| Element | First ionisation energy (eV) |
|---|---|
| europium (Eu) | 5.67 |
| gadolinium (Gd) | 6.15 |
| terbium (Tb) | 5.86 |
| dysprosium (Dy) | 5.94 |
| holmium (Ho) | 6.02 |
| erbium (Er) | 6.11 |
| thulium (Tm) | 6.18 |
| ytterbium (Yb) | 6.25 |
| lutetium (Lu) | 5.43 |
| hafnium (Hf) | 6.83 |